At the PBEsol level, Lu (space group P63/mmc) (at 2 GPa) shows a bulk resistivity at room temperature of 37.1 μΩ·cm. In experiments on Lu (hcp, P63/mmc) at ambient pressure, the resistivity is 60 μΩ cm (298 K). At the r2SCAN level, Be2MoN3 (space group P6_3/mmc, no. 194) shows a density of 5.03 g/cm^3, a cohesive energy (E_coh) of 5.40 eV/atom and a DOS at the Fermi level of 0.31 per eV per atom. According to VASP (PBEsol with hybrid band edges), a crystal of GaP with magnesium doping of 10^17.7 per cm³, thermally annealed at 500 °C following 700 °C growth at anion share 0.2 under hydrogen at 10^−2 bar (remark: in holes, at the solubility limit) has a log₁₀(doping limit/cm⁻³) of 16.90. At the r2SCAN level, YZrN2 (space group R-3m, no. 166) shows a plasma energy (minimum over polarisation directions) of 6.05 eV, a fraction of incident solar radiation absorbed by a flat surface of 31 %, a plasmonic quality factor −ε1/ε2 at 633 nm of 3.70, a R at 633 nm of 81 %, a polarization contrast in reflectance at 633 nm of 3 points and a ratio of the two largest principal plasma energies (smaller/larger) of 0.95. At the HSE06 level, TeO3 (space group R-3c) shows a theoretical E_gap of 3.08 eV. Experimentally, TeO3 (R-3c) has a band gap of 3.25 eV (VF3-type rhombohedral (phase I, beta-TeO3), powder). According to r²SCAN+D4, CdI2-type germanium(IV) sulfide has a m*_DOS,e of 1.69 mₑ, a closest approach in energy of the next band to the lowest conduction band in the vicinity of the CBM of 4.14 eV, a lightest principal electron mass of 0.30 mₑ, a largest principal value of the conduction-band effective mass tensor of 1.32 mₑ, an energy separation to the next conduction band at the CBM of 4.37 eV and a hole density-of-states effective mass of 3.65 mₑ. According to r2SCAN, Li4IrOsO7 (space group P1, no. 1) has a net spin moment of 0.08 μB/atom. At the r²SCAN+rVV10 level, LaPtAs (space group P-6m2, no. 187) shows a theoretical E_gap of 0.00 eV. At the r²SCAN+rVV10 level, CsRuBrF5 (space group P21/m) shows a theoretical minimum direct band gap of 1.00 eV. According to LDA, InAlN2 (space group Cm) (remark: doubtful: it includes the strain energy of another functional's geometry) has a ΔEf of -0.88 eV/atom. According to PBEsol, NaPd4P2 (space group P4_2/mnm, no. 136) has a density of 7.86 g/cm^3 and a DOS at the Fermi level of 0.32 per eV per atom. According to r2SCAN, Pd6Sn2Sb (space group P-62m) has a modulus of rigidity of 36.1 GPa and a Young's modulus of 100 GPa. According to r2SCAN, NaYSi2 (space group Amm2, no. 38) has a degree of current spin polarization (negative when minority-spin dominated) of 0.0 %. At the PBEsol level, ruthenium aluminide (space group P-6m2, no. 187) shows a density of 7.750 g/cm^3, an average nearest-neighbor distance of 2.546 Å, a lattice parameter a of 2.859 Å, a c-axis length of 3.875 Å and an average Al-site bond length (12 nearest neighbors) of 2.702 Å. Measurements on RuAl (CsCl type (B2), Pm-3m) find a density of 7.87 g/cm³ (theoretical density). According to r2SCAN, ScTi3S6 (space group R-3, no. 148) has a density of 3.38 g/cm^3, a decomposition energy ΔEd (compound minus competing phases) of 43 meV atom⁻¹, a cohesive energy (E_coh) of 5.32 eV/atom and a DOS at the Fermi level of 0.52 per eV per atom. According to r2SCAN, AlBN2 (space group P3m1, no. 156) (uniaxial strain ε = -2.25% along [1-100]) has a hole eff. mass (directional harmonic avg.) of 0.833 mₑ.